Computed values

According to r²SCAN+rVV10 shifted to the HSE06 gap, C22H26CuF6N6O2Si (space group P-1) has an absorption threshold for vertical transitions at α = 1 μm⁻¹ of 4.37 eV, a computed absorption onset relative to the band gap of 1.01 eV, an absorption threshold for vertical transitions at α = 10 μm⁻¹ of 4.57 eV, a direct-transition absorption coefficient α(589 nm) of 0.00 per μm and an ideal PCE at 0.5 μm absorber thickness (direct transitions only) of 0.3 %.
According to r²SCAN+rVV10 with HSE06 band edges, Cl on S's site in BaS3 (space group P-421m) (site 4e at 0.18 0.68 0.48) has an acceptor level (0/1-) above Ev of 1.18 eV and an acceptor level (0/1-) below Ec of 1.29 eV.
At the r²SCAN+rVV10 level, fluorite-structured SrF2(111) with a Ru(0001) overlayer shows an interface spacing of 2.38 Å.
At the r²SCAN with HSE06 band edges level, tellurium-site antimony (Sb(Te)) in B3 BeTe (growth conditions most conducive to defect formation) (remark: further charges may be stable) shows a defect formation energy ΔHD,q (q = +1, EF = EV) of 1.41 eV, a defect formation energy ΔHD,q (q = 0, EF = EV) of 0.98 eV and a defect formation energy ΔHD,q (q = -1, EF = EV) of 1.78 eV.
At the r²SCAN level, Y4SiCBi (space group Cmcm) shows a 4d-projected local density of states at the Fermi level per eV per yttrium atom of 0.85, a 3p-projected local density of states at the Fermi level per eV per silicon atom of 0.10, a 2p-projected local density of states at the Fermi level per eV per carbon atom of 0.070, a 6s-projected local density of states at the Fermi level per eV per bismuth atom of 0.009 and a 6p-projected local density of states at the Fermi level per eV per bismuth atom of 0.049.
At the HSE level, neutral interstitial hydrogen (H(i)) in SrAgO2 (space group P4/mmm) (relative to the pure elements, supercell of 32 atoms) (remark: doubtful: it includes the strain energy of another functional's geometry) shows a formation energy of -0.85 eV.
At the r²SCAN level, PbMgO3 (space group R3c) (at 600 K) shows a single-grain lattice thermal conductivity κl (a axis, 100 nm grain) of 3.2 W/(m·K), a b-axis lattice thermal conductivity of a single 100 nm grain of 3.2 W/(m·K) and a c-axis lattice thermal conductivity of a single 100 nm grain of 3.5 W/(m·K).
According to r²SCAN, La3CoGa3Sn2 (space group P-62m) has a lanthanum electric field gradient (Vzz) of 4.90 ×10²¹ V/m², an asymmetry parameter of the electric field gradient at La of 0.91, a magnitude of the La quadrupole coupling constant of 24.4 MHz, a highest nuclear quadrupole resonance frequency of lanthanum of 4.76 MHz, a cobalt electric field gradient (Vzz) of 5.49 ×10²¹ V/m² and an asymmetry parameter of the electric field gradient at Co of 0.00.
At the HSE06 + SOC level, mobile holes (h⁺) in RbH2PO2 (space group Pnma) (remark: The holes are so heavy that they may hop rather than move in bands, which the calculation assumes) shows a Seebeck coefficient S at T = 600 K and doping concentration 1e+18 cm⁻³ of 805 uV/K, a Seebeck coefficient S at T = 600 K and doping concentration 1e+19 cm⁻³ of 606 uV/K, a Seebeck coefficient S at T = 600 K and doping concentration 1e+20 cm⁻³ of 407 uV/K and a Seebeck coefficient S at T = 600 K and doping concentration 1e+21 cm⁻³ of 204 uV/K.
At the r²SCAN+U+rVV10 level, PbFe(TeO3)2 (space group C2/c) shows a distance to the convex hull of 107 meV/atom, a calculated density of 6.01 g/cc and an energy of formation including the spin-orbit interaction of -1.194 eV/atom.
At the r²SCAN level, YCuO3 (space group Pnma) (evaluated at temperature T = 300 K) shows a median phonon MFP for thermal transport of 30 nm, a κ-weighted median phonon speed of 3.1 km/s and a thermal-conductivity-weighted median phonon lifetime of 8.9 ps.
At the r²SCAN shifted to the HSE06 gap level, CuCrHfS4 (space group P2/m) shows a refractive index at 589 nm in a direction 45° from the a axis of 3.18, a principal index of refraction at λ = 589 nm with vibration direction 43° from c of 3.83 and a refractive index along the b axis at 589 nm of 4.37.
At the r²SCAN level, quaternary Heusler MnFeCoSi shows a maximum magnetic moment on an individual atom of 2.82 Bohr magnetons, a saturation magnetization of 1.08 T, an absolute DOS spin polarization at EF of 98 % and a FM stabilisation energy against the most favourable competing order of 59 meV per magnetic atom. In the lab, MnFeCoSi (F-43m) shows an ordered moment of 2.22 μB (polycrystal, for Mn, 295 K, XMCD sum rules) and a saturation moment per atom of 0.925 μB (quaternary Heusler, Y-type (LiMgPdSn)).
According to r²SCAN, Ag2CuF6 (space group P21/c) has a magnetization M of 0.33 μB per atom.
At the r²SCAN+U level, CuNiF5 (space group Immm) shows an enthalpy of formation of -1.87 eV/atom.
According to HSE, a (110)-oriented La3NbO7 surface (space group C2221) (O-terminated, with O and 2 O beneath, from the bulk band edges) has a surface IP of 7.11 eV.